Simulation summary

Task: estimate the a learned potential, harmonic, at constant volume, on a structure that the potential relaxed and DFT didn't result for cubic BaGaH5 [F-43m].
Answer: harmonic heat capacity at 298 K by a learned potential 90.3 J/(mol K)

Task: estimate the PBEsol result for tetragonal InBP2 [P-4m2].
Answer: average linear CTE at 300 K 4.136 ppm/°C, Gruneisen gamma at 300 K 0.652, heat capacity Cp at 300 K 80.60 J/(mol K) and 298.15 K entropy 89.36 J/(mol K)

Task: estimate the PBEsol result for tetragonal lithium gallium selenide (LiGaSe2) [I-42d].
Answer: lowest Γ-point phonon frequency excluding acoustic modes (imaginary reported as negative) 66.56 cm-1, ε∞ (isotropic average) 5.986, average linear CTE at 300 K 9.815 ppm/°C, Gruneisen gamma at 300 K 0.694, heat capacity Cp at 300 K 91.68 J/(mol K) and 298.15 K entropy 132.00 J/(mol K)
In experiments on LiGaSe2 (Pna21), the heat capacity is 96.2 J/(mol K) (295 K, calorimetry).

Q: What does r2SCAN, harmonic, at constant volume give for alpha-silver gallium oxide (AgGaO2)?
A: The harmonic heat capacity CV at 298 K (r2SCAN) is 79.2 J/(mol K).

Task: estimate the PBEsol, quasi-harmonic to first order, at constant pressure, with the electrons' part, if any result for rhombohedral Mo6Be2C7 [R3m].
Answer: Cp at 300 K (PBEsol) 243 J/(mol K)

Task: estimate the PET-MAD, harmonic (on a structure that the potential relaxed and DFT didn't) result for monoclinic Mg2AsN3 [Cc].
Answer: edge ratio ν_high/ν_low of the lowest-lying vibrational band gap predicted by an ML potential (1 for a gapless spectrum) 1.09, MLIP zero-point energy E_ZPE 81.7 meV/atom, vibrational entropy at 298 K from a machine-learning potential 85.8 J/(mol K) and harmonic heat capacity at 298 K by a learned potential 103.2 J/(mol K)

Q: What does r2SCAN, quasi-harmonic to first order, at constant pressure give for NbB2 [R-3m]?
A: The Cp(300 K) from r2SCAN is 48.9 J/(mol K).
Experimentally, NbB2 (P6/mmm) has a heat capacity of 49.41 J/(mol K) (298.16 K, drop calorimetry).

Task: estimate the a learned potential, harmonic, at constant volume, on a structure that the potential relaxed and DFT didn't result for TiN [P63/mmc].
Answer: harmonic heat capacity at 298 K by a learned potential 36.0 J/(mol K)
When TiN (rock-salt, Fm-3m) is measured, the heat capacity is 37.07 J/(mol K) (298 K).

Task: estimate the PET-OMAD-S (machine-learned potential) result for AlB2-type VB2 [P6/mmm].
Answer: average linear CTE at 300 K 5.141 ppm/°C, Gruneisen gamma at 300 K 1.320, heat capacity Cp at 300 K 45.54 J/(mol K) and 298.15 K entropy 32.01 J/(mol K)
As measured, VB2 (P6/mmm) has a linear thermal expansion coefficient of 7.6 10⁻⁶/K, a heat capacity of 46.98 J/(mol K) (298 K) and a standard entropy of 7.2 cal/(mol K) (298 K).

Task: estimate the PBEsol, harmonic result for rhombohedral La2ZnCoO6 [R-3].
Answer: highest phonon frequency calculated with PBEsol 669 cm-1, most negative phonon frequency (PBEsol, 0 if no imaginary modes) 0 cm-1, lowest Γ-point optical phonon frequency (PBEsol, negative if imaginary) 63 cm-1 and isochoric heat capacity at T = 298 K from harmonic lattice dynamics (DFT-PBEsol) 204 J/(mol K)

Task: estimate the LDA result for rock-salt RbI [Fm-3m].
Answer: average linear CTE at 300 K 31.48 ppm/°C, Gruneisen gamma at 300 K 1.517, heat capacity Cp at 300 K 51.58 J/(mol K) and 298.15 K entropy 113.10 J/(mol K)
Measurements on it find a linear thermal expansion coefficient of 43 10⁻⁶/K (NaCl type), a Grüneisen parameter of 1.73 (298.15 K, thermodynamic), a heat capacity of 53.18 J/(mol K) (298 K) and a standard entropy of 118 J/(mol K) (cubic, 298 K).

Q: What does a learned potential, harmonic, on a structure that the potential relaxed and DFT didn't give for Cs2AgAlC6 [Imm2]?
A: The edge ratio ν_high/ν_low of the lowest-lying vibrational band gap predicted by an ML potential (1 for a gapless spectrum) is 1.08, the MLIP zero-point energy E_ZPE is 78.7 meV/atom and the vibrational entropy at 298 K from a machine-learning potential is 296 J/(mol K).

Task: estimate the PBEsol result for B2 ScRu [Pm-3m].
Answer: average linear CTE at 300 K 8.952 ppm/°C, Gruneisen gamma at 300 K 1.684, heat capacity Cp at 300 K 48.52 J/(mol K) and 298.15 K entropy 63.18 J/(mol K)

Task: estimate the PBE result for rock-salt sodium iodide (NaI).
Answer: average linear CTE at 300 K 46.51 ppm/°C, Gruneisen gamma at 300 K 1.809, heat capacity Cp at 300 K 52.82 J/(mol K) and 298.15 K entropy 101.18 J/(mol K)
In the lab, NaI (Fm-3m) shows a linear thermal expansion coefficient of 45.5 10⁻⁶/K (293 K), a Grüneisen parameter of 1.59 (298.15 K, thermodynamic), a heat capacity of 52.09 J/(mol K) (298 K) and a standard entropy of 98.5 J/(mol K) (298 K).

Q: What does a learned potential, harmonic, at constant volume, on a structure that the potential relaxed and DFT didn't give for orthorhombic NiIr3Be2 [Cmcm] (element: Ni)?
A: The harmonic heat capacity at 298 K by a learned potential is 129.0 J/(mol K).

Task: estimate the harmonic phonons (r2SCAN, with PBE+U's Born charges) result for NiCN2 [P63/mmc].
Answer: ω_upper/ω_lower of the lowest phonon gap (r2SCAN, 1 if none) 1.51, zero-point vibrational energy (ZPVE) from the r2SCAN meta-GGA 105.6 meV/atom, vibrational contribution to the entropy at 298 K using the r²SCAN functional 61.6 J/(mol K) and harmonic heat capacity CV at 298 K (r2SCAN) 65.6 J/(mol K)